calcium lutetium cobalt carbide (Ca₂Lu₃Co₅C₅) (P4₂)
functional: DFT-r2SCAN
maximum magnetic moment on an individual atom: 1.48 Bohr magnetons
magnetic polarization J: 0.00 T
absolute spin polarisation at the Fermi level: 0.00 %
energy of the lowest non-ferromagnetic order relative to the ferromagnetic state: -53 meV per magnetic atom

MnNi3Ge2 (P63/mmc)
functional: DFT-r2SCAN
maximum magnetic moment on an individual atom: 3.85 Bohr magnetons
magnetic polarization J: 0.00 T
absolute spin polarisation at the Fermi level: 0.00 %
energy of the lowest non-ferromagnetic order relative to the ferromagnetic state: -16 meV per magnetic atom

MnFeAl₂ intermetallic (Pmmm)
functional: DFT-r2SCAN
maximum magnetic moment on an individual atom: 3.29 Bohr magnetons
magnetic polarization J: 0.00 T
absolute spin polarisation at the Fermi level: 0.00 %
experiment: MnFeAl2 (alloy, Pm-3m): saturation moment per atom = 0.44 μB (2 K, SQUID)

nickel vanadium oxide (NiVO₂) (P2₁/m)
functional: DFT-r2SCAN
maximum magnetic moment on an individual atom: 1.45 Bohr magnetons
magnetic polarization J: 0.27 T
absolute spin polarisation at the Fermi level: 100 %
energy of the lowest non-ferromagnetic order relative to the ferromagnetic state: -37 meV per magnetic atom

Ba₃(O₂)₇ (Amm2)
functional: r²SCAN+rVV10
maximum magnetic moment on an individual atom: 0.53 Bohr magnetons

platinum vanadium telluride (PtV₂Te₃) (Pmmn)
functional: r²SCAN+rVV10
maximum magnetic moment on an individual atom: 2.10 Bohr magnetons
magnetic polarization J: 0.00 T
absolute spin polarisation at the Fermi level: 0.00 %
energy of the lowest non-ferromagnetic order relative to the ferromagnetic state: -8.4 meV per magnetic atom

2H-VS₂ (P6₃/mmc)
functional: r²SCAN+rVV10
maximum magnetic moment on an individual atom: 0.91 Bohr magnetons
magnetic polarization J: 0.00 T
energy of the lowest non-ferromagnetic order relative to the ferromagnetic state: -2 meV per magnetic atom

Fe₂CoSn intermetallic (Cmcm)
functional: DFT-r2SCAN
maximum magnetic moment on an individual atom: 2.88 Bohr magnetons
magnetic polarization J: 1.53 T
absolute spin polarisation at the Fermi level: 29 %
energy of the lowest non-ferromagnetic order relative to the ferromagnetic state: 36 meV per magnetic atom

Magnéli phase V₅O₉
functional: r²SCAN+U
maximum magnetic moment on an individual atom: 1.42 Bohr magnetons
magnetic polarization J: 0.58 T
absolute spin polarisation at the Fermi level: 100 %
energy of the lowest non-ferromagnetic order relative to the ferromagnetic state: 10 meV per magnetic atom

Bi2CoTe5 (P1)
functional: r²SCAN+rVV10
remark: the magnetic order is undecided
maximum magnetic moment on an individual atom: 1.00 Bohr magnetons
magnetic polarization J: 0.01 T
absolute spin polarisation at the Fermi level: 51 %
energy of the lowest non-ferromagnetic order relative to the ferromagnetic state: 0.0 meV per magnetic atom

cobalt boride (Co₆B) (Cmcm)
functional: DFT-r2SCAN
maximum magnetic moment on an individual atom: 2.06 Bohr magnetons
magnetic polarization J: 1.71 T
absolute spin polarisation at the Fermi level: 67 %
energy of the lowest non-ferromagnetic order relative to the ferromagnetic state: 128 meV per magnetic atom

Li3Fe4As3P (P4mm)
functional: DFT-r2SCAN
maximum magnetic moment on an individual atom: 2.68 Bohr magnetons
magnetic polarization J: 0.00 T
absolute spin polarisation at the Fermi level: 0.00 %
energy of the lowest non-ferromagnetic order relative to the ferromagnetic state: -176 meV per magnetic atom

europium osmium hydride (Eu₂OsH₅) (I4mm)
functional: DFT-r2SCAN
maximum magnetic moment on an individual atom: 6.63 Bohr magnetons
magnetic polarization J: 0.00 T
absolute spin polarisation at the Fermi level: 0.00 %
energy of the lowest non-ferromagnetic order relative to the ferromagnetic state: -12 meV per magnetic atom

NiSc2SbO6 (R3)
functional: r²SCAN+U+rVV10
maximum magnetic moment on an individual atom: 1.69 Bohr magnetons
magnetic polarization J: 0.00 T
energy of the lowest non-ferromagnetic order relative to the ferromagnetic state: -4.3 meV per magnetic atom

terbium chromium telluride (TbCr₃Te₃) (P3̄m1)
functional: DFT-r2SCAN
remark: 4f moments left out; the magnetic order is undecided
maximum magnetic moment on an individual atom: 3.80 Bohr magnetons
magnetic polarization J: 0.29 T
absolute spin polarisation at the Fermi level: 3 %
energy of the lowest non-ferromagnetic order relative to the ferromagnetic state: -300 meV per magnetic atom

vanadium molybdenum nitride (V₂Mo₄N₇) (P6₃/mcm)
functional: DFT-r2SCAN
maximum magnetic moment on an individual atom: 0.99 Bohr magnetons
magnetic polarization J: 0.00 T
absolute spin polarisation at the Fermi level: 0.00 %
energy of the lowest non-ferromagnetic order relative to the ferromagnetic state: -82 meV per magnetic atom

lanthanum nickel nitride (La₂NiN₃) (Immm)
functional: DFT-r2SCAN
maximum magnetic moment on an individual atom: 0.41 Bohr magnetons
magnetic polarization J: 0.13 T
absolute spin polarisation at the Fermi level: 82 %
energy of the lowest non-ferromagnetic order relative to the ferromagnetic state: 11 meV per magnetic atom

cesium praseodymium nitride (Cs₃PrN₂) (P1̄)
functional: DFT-r2SCAN
remark: 4f moments left out
maximum magnetic moment on an individual atom: 0.18 Bohr magnetons
magnetic polarization J: 0.00 T
absolute spin polarisation at the Fermi level: 0.00 %
energy of the lowest non-ferromagnetic order relative to the ferromagnetic state: -32 meV per magnetic atom

manganese aluminum zirconium oxide (MnAlZrO₅) (P2₁/c)
functional: r²SCAN+U
maximum magnetic moment on an individual atom: 3.24 Bohr magnetons
magnetic polarization J: 0.00 T
energy of the lowest non-ferromagnetic order relative to the ferromagnetic state: -18 meV per magnetic atom

K₂Sr₆CrTi₄Os₃O₂₄ (R3̄m)
functional: r²SCAN+U
maximum magnetic moment on an individual atom: 2.24 Bohr magnetons
magnetic polarization J: 0.15 T
energy of the lowest non-ferromagnetic order relative to the ferromagnetic state: -181 meV per magnetic atom

FeCo₄Al intermetallic (C2/m)
functional: DFT-r2SCAN
maximum magnetic moment on an individual atom: 2.99 Bohr magnetons
magnetic polarization J: 1.64 T
absolute spin polarisation at the Fermi level: 60 %
energy of the lowest non-ferromagnetic order relative to the ferromagnetic state: 59 meV per magnetic atom

Cu₉(PO₄)₈ (P1̄)
functional: r²SCAN+U
remark: the magnetic order is undecided
maximum magnetic moment on an individual atom: 0.74 Bohr magnetons
magnetic polarization J: 0.06 T
energy of the lowest non-ferromagnetic order relative to the ferromagnetic state: 0.0 meV per magnetic atom

manganese palladium arsenide (MnPd₂As) (Fm3̄m)
functional: DFT-r2SCAN
maximum magnetic moment on an individual atom: 4.18 Bohr magnetons
magnetic polarization J: 0.84 T
absolute spin polarisation at the Fermi level: 5 %
energy of the lowest non-ferromagnetic order relative to the ferromagnetic state: 41 meV per magnetic atom

cadmium chromium telluride (CdCr₂Te₃) (I4̄m2)
functional: r²SCAN+rVV10
maximum magnetic moment on an individual atom: 3.70 Bohr magnetons
magnetic polarization J: 0.49 T
absolute spin polarisation at the Fermi level: 100 %
energy of the lowest non-ferromagnetic order relative to the ferromagnetic state: 20 meV per magnetic atom